Computed values

crystal & space group & case & method & remark & result & measured \\
\hline
TiMo4S8Se2 & - & freestanding sheet & HSE & - & computed widest DOS gap near the Fermi level E_F 0.930 eV; computed energy separation between the highest filled and lowest empty states 0.255 eV & - \\
aluminum nitride (AlN) & - & - & DD-RSH-CAM & - & computed widest DOS gap near the Fermi level E_F 6.508 eV; computed energy separation between the highest filled and lowest empty states 6.508 eV & band gap = 6.0 eV (direct) \\
chalcopyrite silver thiogallate & - & - & RS-DDH & - & computed widest DOS gap near the Fermi level E_F 2.318 eV; computed energy separation between the highest filled and lowest empty states 2.318 eV & band gap = 2.7 eV (77 K, photoluminescence excitation) \\
Cd4Zn2Se5Te & Cm & neutral missing Zn atom (next to 3 Se and 1 Te), 36-atom host supercell & HSE & doubtful: the moment doesn't fit the electron count, so bands are partly filled on this k-mesh & computed widest DOS gap near the Fermi level E_F 1.276 eV; computed energy separation between the highest filled and lowest empty states 0.000 eV; net spin magnetisation per cell 1.499 μ_B; largest atomic spin magnetic moment 0.527 μ_B & - \\
In5GaP2As4 & P3m1 & - & HSE & - & computed widest DOS gap near the Fermi level E_F 0.461 eV; computed energy separation between the highest filled and lowest empty states 0.461 eV & - \\
In2Ga2P3As & P3m1 & - & r²SCAN & - & computed widest DOS gap near the Fermi level E_F 0.588 eV; computed energy separation between the highest filled and lowest empty states 0.588 eV & - \\
BaFeTeO6 & P312 & - & SCAN+rVV10 & doubtful & computed widest DOS gap near the Fermi level E_F 0.895 eV & - \\
In2SeS & P63mc & neutral Se vacancy (site 1 of 2), 48-atom cell & r²SCAN & - & computed widest DOS gap near the Fermi level E_F 0.890 eV; computed energy separation between the highest filled and lowest empty states 0.890 eV & - \\